r²SCAN run on Fe3NiSi4 (iron nickel silicide) (R3, No. 146) (remark: doubtful: it includes the strain energy of another functional's geometry) finished: heat of formation = -0.31 eV/atom
r²SCAN run on NiGaCr4S8 (F-43m), at 600 K finished: third- to second-order force ratio F_3/F_2 in percent at classical thermal displacements = 24, percent of heat-carrying phonon scattering due to four-phonon processes = 13, Wigner coherence term as a percentage of total κ_L = 4
r²SCAN+D3(BJ) run on HfSnS4 (hafnium tin sulfide) (C2/m, No. 12), +3% biaxial strain in the (100) plane finished: calculated electronic band gap = 0.20 eV
G0W0@r²SCAN+U run on rock-salt vanadium(II) oxide (Fm-3m, No. 225), on the r2SCAN+U structure finished: calculated minimum vertical gap between the valence and conduction bands = 3.19 eV
r²SCAN run on Zr6CON2 (R3, No. 146) finished: N(E_F) = 0.41 per eV per atom
HSE run on weberite calcium pyroantimonate, Li atom occupying a Ca lattice site, site 4a at 0 0 0 (remark: further charges may be stable) finished: ε(+/0) − E_v = 0.39 eV, E_c − ε(+/0) = 3.39 eV, ε(0/-) − E_v = 0.78 eV, E_c − ε(0/-) = 3.01 eV
BEEF-vdW run on NiCo2Ir2ZnGa2 (P4mm) finished: heat of formation = -0.19 eV/atom
r²SCAN+U run on vanadium(III) oxyfluoride (P2_1/c, No. 14) finished: T_CW = -44 K [expt.: VOF (rutile, P42/mnm): Curie-Weiss temperature = -10 K]
r²SCAN run on DyRh3Si2 (dysprosium rhodium silicide) (P6/mmm, No. 191) finished: bulk modulus B = 193 GPa
r²SCAN+rVV10 run on Y5GaSe5 (yttrium gallium selenide) (C2/m, No. 12) finished: N(E_F) = 0.11 per eV per atom
r²SCAN run on Ca2Al2SnSi6O18(OH)2·2H2O (P2_1/c, No. 14) finished: hole effective mass along the b axis = 2.8 m₀, hole effective mass along the a axis = 3.1 m₀
DD-RSH-CAM run on wurtzite-derived Mg2PN3, N vacancy, site 8b at 0.14 0.2 0.55 (remark: further charges may be stable) finished: ε(0/-) − E_v = 4.68 eV, E_c − ε(0/-) = 1.34 eV, ε(-/3-) − E_v = 5.46 eV, E_c − ε(-/3-) = 0.56 eV
EAM (force field) run on Ta4CuNi2 intermetallic (Cmmm, No. 65) finished: lowest zone-center optical phonon frequency (negative if imaginary) = 69.74 cm^-1
r²SCAN+rVV10 run on Ni2PdTe6 (nickel palladium telluride) (P-31m, No. 162) finished: bare Drude plasma energy = 4.32 eV, lowest plasmon frequency = 18.14 eV, localised surface plasmon Q factor (−ε_1/ε_2) for 633 nm light = 0.66, percentage of solar radiation absorbed by an opaque slab = 30 %, luminous transmittance of a 10 nm thick film = 24 %, spectral width of the hyperbolic regime = 0.00 eV
HSE run on amorphous ZrSiO4, Ta on Zr's site (remark: this method missed its lab check; a learned potential made the glass) finished: site-to-site standard deviation of the vertical transition level (+1 → 0) relative to the valence band maximum = 0.13 eV, site-to-site standard deviation of the vertical transition level (0 → +1) relative to the valence band maximum = 0.20 eV, site-to-site standard deviation of the vertical transition level (-1 → 0) relative to the valence band maximum = 0.43 eV
r²SCAN run on Ca2Rh3Co intermetallic (R-3m, No. 166) finished: density = 7.214 g/cc, mean NN distance = 2.721 Å, unit-cell parameter a = 5.372 Å, length of lattice vector c = 12.37 Å, avg. NN distance at the Co site (6 neighbors) = 2.580 Å
r²SCAN+rVV10 shifted to the HSE06 gap run on Na2CaNpSe4 (sodium calcium neptunium selenide) (P2/m, No. 10) finished: calculated onset energy in excess of the band gap E_g = 0.38 eV, energy at which direct absorption first reaches 10 per micrometre = 2.93 eV, linear absorption coefficient (direct transitions, 589 nm) = 0.00 per μm, theoretical maximum power conversion efficiency of a 0.5 μm thick solar cell from direct absorption = 12.5 %
r²SCAN+rVV10 run on CaAg2SnSe4 (calcium silver tin selenide) (I222, No. 23) finished: single-crystal elastic constant C44 = 3.9 GPa, single-crystal elastic constant C55 = 10.8 GPa, single-crystal elastic constant C66 = 3.2 GPa
r²SCAN+rVV10 run on B1 gadolinium(III) nitride finished: average volume per atom = 15.2 A^3/atom [expt.: volume = 15.62 Å³/atom (diffraction)]
r²SCAN+rVV10 run on C2H6Br2SSe (P2_1/c, No. 14) finished: average Bader volume per C atom = 10.6 Å^3, average Bader volume per H atom = 5.9 Å^3, average Bader volume per Se atom = 25.8 Å^3, average Bader volume per S atom = 19.6 Å^3, average Bader volume per Br atom = 37.6 Å^3
r²SCAN run on SrBON (P2_1/c, No. 14), at 600 K finished: median mean free path of heat carriers = 8.9 nm, κ-weighted median phonon speed = 2.7 km s⁻¹, median lifetime of heat-carrying phonons = 3.2 ps
HSE06 + SOC run on silver bismuth sulphide (R-3m, No. 166), hole transport finished: S at carrier concentration 1e+18 cm⁻³ and T = 900 K = 246 μV K⁻¹, S at carrier concentration 1e+19 cm⁻³ and T = 900 K = 491 μV K⁻¹, S at carrier concentration 1e+20 cm⁻³ and T = 900 K = 343 μV K⁻¹, S at carrier concentration 1e+21 cm⁻³ and T = 900 K = 160 μV K⁻¹
r²SCAN run on YAl4N5 (yttrium aluminum nitride) (P2_1, No. 4) finished: calculated minimum vertical gap between the valence and conduction bands = 1.40 eV
r²SCAN with HSE06 band edges run on Mg6Se5S (C2/m, No. 12), Se vacancy, site 4g at 0 0.33 0 (remark: further charges may be stable) finished: zero-phonon line energy E_ZPL for capture of a hole by the defect with charge +1 = 2.13 eV, reorganization energy for hole capture by the q = +1 defect = 0.83 eV, ⟨ħω⟩ (h⁺ capture, initial q = +1) = 30 meV, lower limit on the Huang–Rhys factor for hole capture by a center of charge +1 = 28.2, classical barrier for nonradiative hole capture in charge state +1 = 0.50 eV, peak emission energy E_em for hole capture at charge +1 (if radiative) = 1.30 eV
r²SCAN run on RuLaSiN (P4/nmm, No. 129) finished: wavelength of the reflectance dip = 680 nm, reflectivity at the dip = 27 %
r²SCAN+rVV10 run on MgSe2 (magnesium selenide) (P6_3/mmc, No. 194) finished: formation energy relative to the convex hull = 131 meV atom⁻¹, cohesive energy E_c = 3.28 eV/atom, density = 4.12 g/cc
r²SCAN run on Ta2NbIr intermetallic (Ama2, No. 40) finished: imaginary part of the dielectric constant due to interband transitions at 3 eV = 19, imaginary part of the dielectric constant due to interband transitions at 5 eV = 9.4
GGA-PBEsol run on CaMgZn2Al (I-4m2), -1.5% biaxial strain in the (001) plane finished: lowest zone-center optical phonon frequency (negative if imaginary) = 108.7 cm^-1
HSE run on HgCd2Te3 (mercury cadmium telluride) (Cmc2_1, No. 36), Cd vacancy (remark: further charges may be stable) finished: ε(2+/0) − E_v = 0.20 eV, E_c − ε(2+/0) = 0.87 eV, ε(0/2-) − E_v = 0.44 eV, E_c − ε(0/2-) = 0.62 eV
r²SCAN run on K2H3PO8Se (Pc, No. 7) finished: average Bader volume per K atom = 19.9 Å^3, average Bader volume per H atom = 1.3 Å^3, average Bader volume per P atom = 2.9 Å^3, average Bader volume per Se atom = 8.5 Å^3, average Bader volume per O atom = 17.9 Å^3
r²SCAN + SOC run on YZn3N3 (yttrium zinc nitride) (P6_3/mmc, No. 194) (remark: The undoped crystal's own electrons and holes change the coefficient by 10 μV/K or more up to 10¹⁸ per cm³ at 900 K, and the second set's often at heavier doping and lower temperature too. Those values hang on the gap, and on giving electrons and holes the same relaxation time. r2SCAN usually makes a gap too narrow. HSE06 gives these bands a gap of 1.84 eV) finished: undoped Seebeck coefficient at 600 K in the density-of-states scattering model = -777 μV K⁻¹, undoped Seebeck coefficient at 900 K in the density-of-states scattering model = -518 μV K⁻¹
r²SCAN run on zinc-blende SiGe, Si vacancy neighboring a B atom occupying a Si lattice site, an ordered alloy (remark: B_Si–v_Si can rearrange into a lower defect; B_Si(-1) can rearrange into a lower defect) finished: binding energy of the complex (> 0 is attractive) for (B_{Si}-V_{Si})^× formed from B_{Si}′ + V_{Si}^• = 0.34 eV, binding energy of the complex (> 0 is attractive) for (B_{Si}-V_{Si})′ formed from B_{Si}′ + V_{Si}^× = 0.14 eV, binding energy of the complex (> 0 is attractive) for (B_{Si}-V_{Si})′′ formed from B_{Si}′ + V_{Si}′ = -0.23 eV